- MgRh₆As₄ (space group P-6m2): PBE atomic volume 15.5 A^3/atom; vs expt.: volume = 15.03 Å³/atom (diffraction)
- TiMo₂C₂ (space group P-3m1): PBEsol atomic volume 11.2 A^3/atom
- Cs₂Cd₃SnAs₄ (space group Cm): r2SCAN+rVV10 atomic volume 30.3 A^3/atom
- SnGe (space group F-43m): GFN1-xTB (tight binding) atomic volume 28.3 A^3/atom